Calculated properties

Within r2SCAN, quasi-harmonic to first order, at constant pressure, with the electrons' part, if any, Y<sub>2</sub>AgZn<sub>16</sub> in R3m is found to have a C<sub>p</sub>(300 K) from r2SCAN of 475 J/(mol K). Within r²SCAN, Ho<sub>3</sub>Pd<sub>4</sub>Ge<sub>4</sub> in Immm is found to have an energy above the convex hull of 0.0 meV/atom, an electronic density of states at the Fermi level N(E<sub>F</sub>) of 0.57 per eV per atom, a γ<sub>bare</sub> of 14.9 mJ/(mol K²) and a D<sub>calc</sub> of 9.94 g/cm3. La<sub>2</sub>CuAuAl<sub>6</sub> in P4mm was studied in r²SCAN, where its energy above the convex hull equals 2 meV/atom, its E<sub>coh</sub> per atom equals 4.29 eV per atom, its electronic density of states at the Fermi level N(E<sub>F</sub>) equals 0.25 per eV per atom, its γ<sub>bare</sub> equals 5.8 mJ/(mol K²), its D<sub>calc</sub> equals 5.75 g/cm3 and its formation energy E<sub>f</sub> calculated with spin–orbit coupling (SOC) equals -0.627 eV per atom. Within r²SCAN, LaNi<sub>3</sub>Ga<sub>2</sub> in P6/mmm is found to have an energy above the convex hull of 13 meV/atom, an E<sub>coh</sub> per atom of 4.43 eV per atom, an electronic density of states at the Fermi level N(E<sub>F</sub>) of 0.54 per eV per atom, a γ<sub>bare</sub> of 7.68 mJ/(mol K²) and a D<sub>calc</sub> of 8.08 g/cm3. Within r²SCAN, Sc<sub>4</sub>Rh<sub>2</sub>Pt in R-3m is found to have an energy above the convex hull of 78 meV/atom, an E<sub>coh</sub> per atom of 5.65 eV per atom, an electronic density of states at the Fermi level N(E<sub>F</sub>) of 0.51 per eV per atom, a γ<sub>bare</sub> of 8.47 mJ/(mol K²), a D<sub>calc</sub> of 7.32 g/cm3 and a formation energy E<sub>f</sub> calculated with spin–orbit coupling (SOC) of -0.978 eV per atom. Ti3S in P6322 (on the lattice of Zr3S) was studied in PBEsol+DMFT, where its electronic specific heat coefficient equals 12.296 mJ/(mol K²). Ti13Sn8N7 in R-3m was studied in r2SCAN, harmonic, where its first phonon band gap edge ratio from r2SCAN (upper/lower, 1 when there is no gap) equals 1.48, its E<sub>ZPE</sub> (r2SCAN) equals 49.3 meV/atom and its vibrational entropy S<sub>vib</sub> at 298 K (r2SCAN) equals 708 J/(mol K). Within r2SCAN+DMFT at 600 K with a fixed double counting, MnGa<sub>4</sub> in Im-3m is found to have a proportion of states on the magnetic ions at the poorer edge of the DMFT band gap, defined as 0 if the gap is absent or set by a broad band of 0.00 % and an electronic heat capacity coefficient by DMFT of 17.0 mJ/(mol K²). In experiments on it, the Sommerfeld coefficient is 9.15 mJ/(mol K²) (at low temperatures, by relaxation calorimetry, on several crystals glued together). Ti<sub>12</sub>PtAl<sub>3</sub> in P4/mmm was studied in r²SCAN, where its energy above the convex hull equals 66 meV/atom, its E<sub>coh</sub> per atom equals 4.87 eV per atom, its electronic density of states at the Fermi level N(E<sub>F</sub>) equals 1.04 per eV per atom, its γ<sub>bare</sub> equals 39.0 mJ/(mol K²), its D<sub>calc</sub> equals 5.37 g/cm3 and its formation energy E<sub>f</sub> calculated with spin–orbit coupling (SOC) equals -0.330 eV per atom. W<sub>2</sub>MoSi<sub>2</sub>C<sub>5</sub> in P3m1 was studied in PBEsol+DMFT, where its electronic specific heat coefficient equals 10.53 mJ/(mol K²). Hf4C2BiTe in P-6m2 was studied in r²SCAN, where its energy above the convex hull equals 33 meV/atom, its E<sub>coh</sub> per atom equals 6.45 eV per atom, its electronic density of states at the Fermi level N(E<sub>F</sub>) equals 0.31 per eV per atom, its γ<sub>bare</sub> equals 5.76 mJ/(mol K²), its D<sub>calc</sub> equals 12.5 g/cm3 and its formation energy E<sub>f</sub> calculated with spin–orbit coupling (SOC) equals -0.789 eV per atom. Within r²SCAN, Ca6AgSi2 in Immm is found to have an energy above the convex hull of 91 meV/atom, an E<sub>coh</sub> per atom of 3.09 eV per atom, an electronic density of states at the Fermi level N(E<sub>F</sub>) of 0.39 per eV per atom, a γ<sub>bare</sub> of 8.28 mJ/(mol K²) and a D<sub>calc</sub> of 2.54 g/cm3. Within r²SCAN, VRhSb in F-43m is found to have an energy above the convex hull of 3 meV/atom, an E<sub>coh</sub> per atom of 4.66 eV per atom, an electronic density of states at the Fermi level N(E<sub>F</sub>) of 0.59 per eV per atom, a γ<sub>bare</sub> of 4.17 mJ/(mol K²), a D<sub>calc</sub> of 8.20 g/cm3 and a formation energy E<sub>f</sub> calculated with spin–orbit coupling (SOC) of -0.440 eV per atom. Co<sub>4</sub>Cu in I4/m (in the unit cell of Ir<sub>4</sub>Cu) was studied in PBEsol+DMFT, where its electronic specific heat coefficient equals 263.25 mJ/(mol K²). Within r²SCAN, Ca<sub>3</sub>Au<sub>14</sub>Bi in P3m1 is found to have an energy above the convex hull of 7 meV/atom, an E<sub>coh</sub> per atom of 3.57 eV per atom, an electronic density of states at the Fermi level N(E<sub>F</sub>) of 0.26 per eV per atom, a γ<sub>bare</sub> of 11.0 mJ/(mol K²), a D<sub>calc</sub> of 14.05 g/cm3 and a formation energy E<sub>f</sub> calculated with spin–orbit coupling (SOC) of -0.432 eV per atom. Within r²SCAN, Ba6MgIn5 in Cmmm is found to have an energy above the convex hull of 61 meV/atom, an E<sub>coh</sub> per atom of 2.61 eV per atom, an electronic density of states at the Fermi level N(E<sub>F</sub>) of 0.54 per eV per atom, a γ<sub>bare</sub> of 15.1 mJ/(mol K²) and a D<sub>calc</sub> of 4.99 g/cm3. Within PBEsol+DMFT, Sr2NiCuSb2 in P-6m2 (-1.2% biaxial strain in the (0001) plane) is found to have an electronic specific heat coefficient of 10.842 mJ/(mol K²). NiCo<sub>5</sub>S<sub>8</sub> in F-43m was studied in r²SCAN, where its energy above the convex hull equals 7 meV/atom, its E<sub>coh</sub> per atom equals 4.24 eV per atom, its electronic density of states at the Fermi level N(E<sub>F</sub>) equals 0.31 per eV per atom, its γ<sub>bare</sub> equals 10.1 mJ/(mol K²) and its D<sub>calc</sub> equals 4.92 g/cm3. Within r2SCAN, harmonic, at constant volume, TlCu2SbS4 in Ama2 (element: Tl) is found to have a harmonic heat capacity at 298 K by r2SCAN of 186.4 J/(mol K). Ba<sub>7</sub>In<sub>4</sub> in P-6m2 was studied in r²SCAN, where its energy above the convex hull equals 46 meV/atom, its E<sub>coh</sub> per atom equals 2.59 eV per atom, its electronic density of states at the Fermi level N(E<sub>F</sub>) equals 0.61 per eV per atom, its γ<sub>bare</sub> equals 15.8 mJ/(mol K²) and its D<sub>calc</sub> equals 4.72 g/cm3. ScPd<sub>2</sub>Zn in P4/mmm was studied in r²SCAN, where its energy above the convex hull equals 25 meV/atom, its E<sub>coh</sub> per atom equals 4.21 eV per atom, its electronic density of states at the Fermi level N(E<sub>F</sub>) equals 0.29 per eV per atom, its γ<sub>bare</sub> equals 2.72 mJ/(mol K²) and its D<sub>calc</sub> equals 8.47 g/cm3. Ba7Au4O in C2/m was studied in r²SCAN, where its energy above the convex hull equals 90 meV/atom, its E<sub>coh</sub> per atom equals 3.48 eV per atom, its electronic density of states at the Fermi level N(E<sub>F</sub>) equals 0.73 per eV per atom, its γ<sub>bare</sub> equals 20.5 mJ/(mol K²), its D<sub>calc</sub> equals 6.68 g/cm3 and its formation energy E<sub>f</sub> calculated with spin–orbit coupling (SOC) equals -0.921 eV per atom. Ta<sub>2</sub>Cr<sub>3</sub>Ru in R-3m was studied in PBEsol+DMFT, where its electronic specific heat coefficient equals 26.838 mJ/(mol K²). The (100) surface plane of Rh<sub>4</sub>CoNi<sub>5</sub> in C2/m (film thickness 6.4 Å) was studied in PBEsol+DMFT, where its electronic specific heat coefficient equals 152.4 mJ/(mol K²).